Simulation summary

Compound  Space group  Case  Functional  Remark  Result  lab value
Ba4O3Te  Pmmm  -  r2SCAN  -  cell volume per atom 27 A^3/atom  -
Zr5Ga3Si  P63/mcm  -  r2SCAN  -  enthalpy of formation -0.7 eV/atom  -
Ir3Si2Th  Imma  -  r2SCAN  -  highest magnetic moment on any atom 0.12 μ_B; Js 0.03 T; absolute value of the spin polarization at EF 26 %; magnetic energy difference ΔE = E_other − EFM (lowest-energy other order) 11 meV per magnetic atom  -
MoO6Sr2Ti  I4/m  -  r²SCANh  -  calculated energy gap 0.0 eV  -
C2TiU  Pnma  -  r²SCAN+rVV10  -  highest magnetic moment on any atom 0.62 μ_B; Js 0.00 T; absolute value of the spin polarization at EF 0.0 %; magnetic energy difference ΔE = E_other − EFM (lowest-energy other order) -8 meV per magnetic atom  -
zinc silicon nitride  P3m1  (10-10) plane strained biaxially by +2%  PBE  -  hole conductivity effective mass (directional harmonic mean) 0.507 m₀; energy relative to the unstrained structure 8.779 meV atom⁻¹; mean in-plane stress (negative in compression) 6.418 GPa  -
FLiSeSr  P4/nmm  -  HSEsol  -  calculated direct band gap 4.05 eV; crystal density 4.33 g/cm³; signed distance to the hull of all other phases (positive above) 37 meV atom⁻¹  -
NaMo2O4  C2/m  element: Li  r2SCAN  -  maximum lattice strain upon complete lithium intercalation 6.0 %; average Li insertion potential 1.70 V; gravimetric capacity when filled with Li 94 mAh/g  -
BaFe2Se2Te  Pm  -  r2SCAN  -  crystal density 5.44 g/cm³; signed distance to the hull of all other phases (positive above) -7 meV atom⁻¹  -
CrO4S  C2/c  -  PBE  -  highest magnetic moment on any atom 3.04 μ_B; Js 0.00 T; magnetic energy difference ΔE = E_other − EFM (lowest-energy other order) -7 meV per magnetic atom  -
Cu2LiP2  I4/mmm  substitutional S impurity at the P site, 25% S-doped  LAK  -  DOS near EF (about ±0.4 eV) 0.192 states/eV per atom  -
ArCsZnCl3  P-1  -  r2SCAN  -  magnetic moment 0.0 μB/atom  -
tetragonal Ni3Ta  -  -  PBEsol  -  C13 186.7 GPa; C33 358.9 GPa; C44 134.7 GPa; direction-averaged Drude plasma frequency 4.283 eV; basal-plane Drude plasma energy ħω_p 4.492 eV; ωp ∥ c 3.833 eV  -
InAs–GaAs alloy (47% GaAs) doped with Zn to 10^19.3 cm⁻³ and grown at 500 °C at anion share 0.55  -  -  Ours   (r²SCAN)  an upper limit  log10 of the compensating charge density in e/cm³ 12  -
CsAcRu2O7  P4/mmm  -  r2SCAN  -  calculated energy gap 0.9 eV  -
FeNiSb2  P-3m1  -  r²SCAN+rVV10  -  magnetic moment 0.0 μB/atom  -
rutile TiO2  P42/mnm  -  r²SCANh  -  cell volume per atom 10 A^3/atom  volume = 10.40 Å³/atom (diffraction)
BaFPRh  P4/nmm  -  PBE  -  cell volume per atom 20 A^3/atom  -
CuAu-ordered AsGa2P  -  -  r²SCAN+D3(BJ)  -  ΔE_mix vs. F-43m GaAs and F-43m GaP 6.982 meV atom⁻¹  -
diamond cubic tin  -  -  PW91+SOC  -  DOS near EF (about ±0.2 eV) 0.069 states/eV per atom  -
CLiMg2Sc2Ti2  R-3m  -  PBEsol  -  crystal density 2.83 g/cm³; electronic density of states at the Fermi level N(EF) 1.14 per eV per atom  -
NaMoSe2  P-1  -  r2SCAN  -  cell volume per atom 20 A^3/atom  -
CsO4PbTa  Pnma  -  HSEsol  -  magnetic moment 0.0 μB/atom  -
LiNiN  P4/mmm  -  r²SCAN+rVV10  -  magnetic moment 0.0 μB/atom  -
Ba3P14  P-3m1  -  r²SCAN+rVV10  -  crystal density 3.06 g/cm³; signed distance to the hull of all other phases (positive above) 90 meV atom⁻¹; E_coh 3.85 eV/atom  -
WMoTe4  -  sheet  HSE06@PBE  -  calculated minimum direct band gap 1.554 eV  -
Cr2FO3  Amm2  -  r²SCAN+U  -  crystal density 4.74 g/cm³; electronic density of states at the Fermi level N(EF) 0.166 per eV per atom  -
LiH2PO4·H2O  P1  gap: HSE06, wavelength: 589, thickness: 500  r²SCAN+D4 with independent particles and HSE06's gap, at 589 nm  -  n at 589 nm (for ħω < direct Eg) 1.52; birefringence at 589 nm (if below the direct band gap) 0.062  -
Li3NaS2  Pn-3m  -  r2SCAN  doubtful: it includes the strain energy of another functional's geometry  enthalpy of formation -1.4 eV/atom  -
GeO4Sn  Cmmm  -  PBEsol  -  hole conductivity effective mass (directional harmonic mean) 1.369 m₀; polycrystalline shear modulus in the Voigt-Reuss-Hill approximation 104.6 GPa; Young's modulus (Voigt–Reuss–Hill average) 269.1 GPa; Poisson's ratio νH in the Hill approximation 0.287; polycrystalline longitudinal sound velocity 7.307 km/s  -
Li5NaP2  P3m1  (0001) plane strained biaxially by +2%  HSE06@PBE  -  calculated minimum direct band gap 2.523 eV  -
cubic gallium arsenide  -  pressure: 6 GPa  HSE06@PBE  -  calculated minimum direct band gap 1.918 eV  GaAs (sphalerite, F-43m) at ambient pressure: band gap = 1.43 eV (at Γ)